Simulation summary

| Compound | Space group | Case | Theory | Remark | Atomic volume [A^3/atom] | measured |
|---|---|---|---|---|---|---|
| W$_{2}$MoSe$_{4}$S$_{2}$ | P3m1, trigonal | - | r2SCAN+rVV10 | - | 20.4 | - |
| orthorhombic Cr$_{2}$B | - | - | PET-MAD-S 1.6 (machine-learned potential) | - | 9.2 | Cr2B (I4/mcm): volume = 9.67 Å³/atom (diffraction) |
| Mg$_{8}$PtIn$_{5}$ | I$\bar{4}$m2, tetragonal | - | r²SCAN | - | 22.4 | - |
| Ba2LaRuO6 | R-3, rhombohedral | - | PET-OMat-S+D3(BJ) (machine-learned potential) | not the ground state | 15.8 | Ba2LaRuO6 (P-1): volume = 15.59 Å³/atom (diffraction) |
| HfSn$_{2}$S$_{4}$Se$_{2}$ | P$\bar{3}$m1, trigonal | - | optB86b-vdW | - | 23.8 | - |
| B2 TiCo | Pm-3m | +2% biaxial strain in the (110) plane | GGA-PBEsol | - | 13.0 | - |
| GaVO4 | P2/c | - | r²SCAN | - | 9.7 | - |
| Ca$_{2}$PdP$_{3}$ | P2$_{1}$/c, monoclinic | - | r²SCAN | - | 20.2 | - |
| Ta$_{4}$IrCu$_{3}$ | Pmmm, orthorhombic | +1.5% uniaxial strain along [010] | HISS+SOC | - | 15.1 | - |
| Ba3SiSe | Imma | - | DFT-LDA | - | 40.5 | - |
| CdSiN$_{2}$ | I$\bar{4}$2d, tetragonal | at 6 GPa | HSE | - | 11.4 | - |
| La$_{8}$As$_{4}$Sb$_{3}$P | I4/mmm, tetragonal | +1.5% uniaxial strain along [001] | PET-OMat-S+D3(BJ) (machine-learned potential) | - | 30.7 | - |
| TaRu$_{3}$Ga$_{2}$ | P4/mmm, tetragonal | - | r²SCAN | - | 14.3 | - |
| AgIn$_{6}$Sn | P4/mmm, tetragonal | - | GGA-PBEsol | - | 24.2 | - |
| Cs$_{2}$Sn$_{2}$Te$_{5}$ | C2/c, monoclinic | - | r2SCAN+rVV10 | - | 44.8 | - |
| CaO$_{2}$ | Cmcm, orthorhombic | - | r2SCAN+D3(BJ) | - | 13.7 | - |